| Formula | Space group | Case | Method | Result | experiment |
|---|---|---|---|---|---|
| YLuGa2O6 | I-42m | - | r²SCAN | calculated band gap 4.2 eV | - |
| Cu3Au-type PtCu3 | - | at 3 GPa | PBEsol | volume 12 Å³ per atom | - |
| Fe2CuAl5 | Pnnm | - | r²SCAN | density 4.27 g/cm³; energy above competing phases 150 meV/atom; cohesive energy 4.00 eV/atom; states at Fermi level 0.16 per eV per atom | - |
| rutile GeO2 | P42/mnm | -0.5% biaxial strain in the (001) plane | PET-OMAD-S (machine-learned potential) | energy relative to the unstrained cell 0.541 meV/atom; mean in-plane stress, positive in tension -1.862 GPa | - |
| tetragonal tungsten trioxide | P4/nmm | +0.75% uniaxial strain along [001] | HSE06@PBE | calculated smallest direct gap 2.212 eV | unstrained WO3 (P21/c): smallest direct gap = 3.5 eV (direct optical gap, photoelectrochemical) |
| Cu2Th9P2O16 | R-3m | - | r²SCAN | density 9.52 g/cm³; energy above competing phases 30 meV/atom; cohesive energy 7.52 eV/atom | - |
| YScAlN3 | P3m1 | - | PET-OMat-S+D3(BJ) (machine-learned potential) | lowest optical phonon at the zone centre (negative if imaginary) 147.1 cm⁻¹ | - |
| post-perovskite NaZnF3 | Cmcm | - | r²SCAN | volume 11 Å³ per atom | NaZnF3 (Pnma): volume = 11.72 Å³/atom (293 K, diffraction) |
| SrHgS2 | R-3m | - | r2SCAN with independent particles and HSE06's gap | electronic permittivity by independent particles 4.03; Abbe number 16.6; spread of the onset of absorption between polarisations 0.34 eV; limiting solar efficiency of a film 500 nm thick 0.2 %; absorption coefficient at 589 nm 0.00 per μm | - |
| Y4HgTe3 | Cmmm | - | r2SCAN+rVV10 | density 6.74 g/cm³; energy above competing phases -10 meV/atom; cohesive energy 4.55 eV/atom; states at Fermi level 0.30 per eV per atom | - |
| Rb2Pd3Se4 | Fddd | - | HSE06 | calculated least direct gap 1.84 eV | - |
| Ra2MnReO6 | P-6m2 | - | r²SCAN | volume 14 Å³ per atom | - |